First-principles data

Q: What does r2SCAN+rVV10 with HSE06 band edges give for P63/mmc InSe(0001) on P-3m1 SrMg2Bi2(0001)?
A: The band offset VBM(film) − VBM(substrate) is -1.78 eV and the band offset CBM(film) − CBM(substrate) is -1.22 eV.

Task: estimate the HSE06 with spin–orbit coupling result for electrons in Sr4PtO6 [R-3c].
Answer: absolute Seebeck coefficient S(T = 300 K) at doping level N = 1e+18 cm⁻³ -762 μV/K, absolute Seebeck coefficient S(T = 300 K) at doping level N = 1e+19 cm⁻³ -563 μV/K, absolute Seebeck coefficient S(T = 300 K) at doping level N = 1e+20 cm⁻³ -365 μV/K and absolute Seebeck coefficient S(T = 300 K) at doping level N = 1e+21 cm⁻³ -166 μV/K

Task: estimate the r2SCAN+U result for PuULi2F8 [I-4, no. 82].
Answer: magnitude of the spin contribution to the uranium magnetic moment in the presence of SOC 2.39 μ_B and magnitude of the spin contribution to the plutonium magnetic moment in the presence of SOC 4.32 μ_B

Q: What does r2SCAN meta-GGA give for CaAg6Au6 [Immm]?
A: The principal component of the electric field gradient at the calcium site is 0.47 ×10²¹ V/m², the EFG asymmetry (Ca) is 0.64, the size of the Ca NMR quadrupolar coupling CQ is 0.467 MHz and the Ca NQR frequency ν_NQR (highest line) is 0.096 MHz.

Q: What does r2SCAN meta-GGA give for TlLi2IO6 [R3, no. 146]?
A: The calculated lowest direct bandgap including spin-orbit interaction is 1.71 eV.

Q: What does r2SCAN meta-GGA give for AlInNi4La2 [P-3m1, no. 164]?
A: The n(La 5d) per atom summed over filled states is 2.2, the band center ε_5d − EF of occupied La states is -2.41 eV, the n(La 4f) per atom summed over filled states is 0.2, the band center ε_4f − EF of occupied La states is -1.70 eV, the n(Ni 3d) per atom summed over filled states is 8.9 and the band center ε_3d − EF of occupied Ni states is -1.82 eV.

Q: What does r2SCAN+rVV10 with HSE06 band edges give for the AlP(110) [F-43m]/Ba2SnO4(001) [I4/mmm] heterojunction?
A: The band offset VBM(film) − VBM(substrate) is 0.918 eV and the band offset CBM(film) − CBM(substrate) is -1.24 eV.

Task: estimate the r2SCAN with HSE06 band edges result for a missing Ba atom in Ba2CaB2O6 [C2/m, no. 12] (remark: further charges may be stable).
Answer: E(-1/-2) - E_VBM 1.68 eV and E_CBM - E(-1/-2) 4.22 eV

Q: What does DFT (PBEsol) give for PtSc [Cmcm, no. 63]?
A: The frequency of the lowest Γ-point optical mode (negative values denote imaginary frequencies) is 79.60 cm⁻¹.

Task: estimate the r2SCAN meta-GGA result for Na3LiWO5 [P-1] (at 300 K).
Answer: a-axis phonon thermal conductivity κph 2.8 W m⁻¹ K⁻¹, κ_lat (b axis) 2.6 W m⁻¹ K⁻¹ and κL along c 2.1 W m⁻¹ K⁻¹

Q: What does strained cells' levels (r2SCAN, without spin-orbit coupling) give for NaBeSb [P63/mmc] (temperature: 900, bands: hse06, carriers: electrons, doping: 19)?
A: The electron deformation potential is 1.8 eV.

Q: What does r2SCAN meta-GGA give for the (001) Ag3Pd4 surface [I4/mmm, no. 139] (film thickness 14.0 Å)?
A: The surface energy γ is 1.03 J/m2.

Task: estimate the r2SCAN meta-GGA result for Ca2MgB2O6 [C2/m, no. 12] (T = 300 K).
Answer: lattice contribution to the thermal conductivity along a within one grain of size 100 nm 3.4 W m⁻¹ K⁻¹, intragranular κ_lat along the b axis (grain size 100 nm) 3.7 W m⁻¹ K⁻¹ and grain-interior phonon thermal conductivity parallel to c at 100 nm grain size 3.0 W m⁻¹ K⁻¹

Q: What does r2SCAN meta-GGA give for CaAs2O6 [P63/mcm]?
A: The minimum arsenic–oxygen bond distance d_min is 1.83 Å and the minimum calcium–oxygen bond distance d_min is 2.38 Å.

Q: What does a dielectric-dependent hybrid with spin–orbit coupling give for the β-Ga1.25Al0.75O3/β-Ga2O3 heterojunction grown on β-Ga2O3(010) (remark: this method failed a lab check: barrier for holes)?
A: The band offset VBM(first layer) − VBM(second layer) is 0.00771 eV.

Experimentally, YbPO4 (I41/amd) has a formation enthalpy of -1937 kJ/mol (powder, 298 K, oxide-melt drop solution calorimetry).
Q: What does r2SCAN meta-GGA give for YbPO4 [I41/a]?
A: The E_hull is 66 meV per atom, the cohesive energy of the solid is 5.81 eV per atom, the ρ_calc is 7.07 g cm⁻³ and the formation energy with SOC is -3.001 eV per atom.

Q: What does HSE06 hybrid DFT give for Al substituting for Hf in Hf3O3N2 [Cmcm, no. 63] (4c position, (x, y, z) = (0, 0.19, 0.25)) (remark: further charges may be stable)?
A: The E(0/-1) - E_VBM is 0.53 eV and the E_CBM - E(0/-1) is 4.05 eV.

Q: What does r2SCAN+rVV10 give for C8H6BrNO3 [P-1, no. 2]?
A: The minimum carbon–hydrogen bond distance d_min is 1.08 Å, the minimum carbon–oxygen bond distance d_min is 1.21 Å, the minimum oxygen–nitrogen bond distance d_min is 1.22 Å, the nearest-neighbour C–C distance is 1.38 Å and the minimum carbon–bromine bond distance d_min is 1.93 Å.

Q: What does DFT-LDA give for Sn2O3 [R-3, no. 148] (remark: doubtful: it relaxed to a cell whose proportions differ from the given one's by over 8%)?
A: The frequency of the lowest Γ-point optical mode (negative values denote imaginary frequencies) is 110.3 cm⁻¹.

Q: What does r2SCAN+rVV10 with HSE06 band edges give for the Cs2P3(001) [Fmmm]/MoTe2(0001) [P63/mmc] heterojunction?
A: The band offset VBM(film) − VBM(substrate) is 0.840 eV and the band offset CBM(film) − CBM(substrate) is 1.02 eV.

Task: estimate the r2SCAN meta-GGA result for Ni4Ti3As4 [I-42m, no. 121].
Answer: bulk modulus divided by modulus of rigidity 1.94, longitudinal wave velocity 6.08 km/s, vt 3.36 km/s, average sound velocity 3.75 km/s, Debye temperature TD 446 K and minimum lattice thermal conductivity 1.1 W m⁻¹ K⁻¹

Q: What does r2SCAN+rVV10 with dielectric-dependent hybrid r2SCAN band edges give for the CdSiAs2(110) [I-42d]/CdGeAs2(110) [I-42d] heterojunction, fit 3 (remark: this method missed its lab check)?
A: The band offset VBM(film) − VBM(substrate) is -0.29 eV and the band offset CBM(film) − CBM(substrate) is 0.80 eV.

Q: What does r2SCAN meta-GGA give for Cm(SO4)Cl [P21/c, no. 14]?
A: The E_hull is 0.0 meV per atom, the cohesive energy of the solid is 5.08 eV per atom, the ρ_calc is 6.07 g cm⁻³, the total moment μ_tot is 0.00 μB per formula unit and the formation energy with SOC is -2.296 eV per atom.

Q: What does r2SCAN+rVV10 with HSE06 band edges give for a missing As atom in MgCaSrSbAs [Cmc21, no. 36]?
A: The zero-phonon energy for hole capture at a centre of charge 0 is 1.21 eV, the reorganization energy for hole capture by the q = 0 defect is 0.27 eV, the mean phonon energy ħω for hole capture at q = 0 is 22 meV, the lower bound on the HR factor for hole capture at charge 0 is 12.2, the classical hole capture barrier from the configuration coordinate diagram (initial charge 0) is 0.82 eV and the emission peak energy for radiative hole capture in charge state 0 is 0.94 eV.